Cd1 Mg1 Se2 (P-4m2, No. 115) (biaxially strained by -2.4% in the (001) plane) was studied in WC, where its calculated min. direct gap equals 1.377 eV.
Within optB88-vdW, Hf2 S5 Se1 Ti1 (Cm, No. 8) (uniaxial strain ∥ [100]: +4.5%) is found to have a calculated min. direct gap of 0.490 eV.
the Hg1 I4 Sn1 Tl2 (010) surface (C2/m, No. 12) (d_slab = 7.0 Å) was studied in HSE12s, where its calculated min. direct gap equals 2.093 eV.
Within DFT-LDA, Ti2Sn2Te3SSe4 (P1) (+3.6% shear strain between [010] and [001]) is found to have a calculated min. direct gap of 0.314 eV.
MgLu2SnO6 (R-3) was studied in OFR2, where its calculated min. direct gap equals 3.888 eV.
Ba3Sc2O6 (I4/mmm) was studied in SCAN+rVV10, where its calculated min. direct gap equals 2.296 eV.
silver aluminium diselenide (P-4m2, No. 115) (biaxially strained by -1.5% in the (001) plane) was studied in RS-DDH, where its calculated min. direct gap equals 1.845 eV. Measurements on unstrained AgAlSe2 (I-42d) find a band gap of 2.55 eV.
Within evGW0@r²SCAN, MgSiN2 (Cm) is found to have a calculated min. direct gap of 4.388 eV. Experimentally, MgSiN2 (Pna21) has a smallest direct gap of 6.35 eV (film, optical transmittance).
ZrSn2SiO8 (Cmm2) was studied in GGA-PBEsol, where its calculated min. direct gap equals 1.984 eV.
Mg1 O2 Zn1 (C2/c, No. 15) was studied in DD-RSH-CAM, where its calculated min. direct gap equals 5.510 eV. Measurements on Mg1 O2 Zn1 (alloy, P63mc) find a band gap of 4.5 eV (film).
Within HSE, Cd2 S1 Se3 Te2 Zn4 (Cm, No. 8) (biaxially strained by -3% in the (001) plane) is found to have a calculated min. direct gap of 1.770 eV and a ⟨σ∥⟩ (tension positive) of -3.402 GPa.
Within HSE, Cd1 Ge1 O4 Zn1 (P2/m, No. 10) is found to have a calculated min. direct gap of 2.633 eV and a 50th-percentile optical transition energy of 10.76 eV.